{"compound": "rock-salt InP", "space_group": "Fm-3m", "system": "-1% biaxial strain in the (110) plane", "method": "PBEsol", "average volume per atom [Å³ per atom]": 20.1, "experiment": "unstrained InP (F-43m): volume = 25.03 Å³/atom (diffraction)"}
{"compound": "NbSn2", "space_group": "Fddd", "method": "r2SCAN", "average volume per atom [Å³ per atom]": 22.5, "experiment": "volume = 22.19 Å³/atom (diffraction)"}
{"compound": "Fe2CuGa", "space_group": "I4/mmm", "method": "r2SCAN", "average volume per atom [Å³ per atom]": 12.2}
{"compound": "MgBeO2", "space_group": "Pmn21", "method": "r2SCAN", "average volume per atom [Å³ per atom]": 8.3}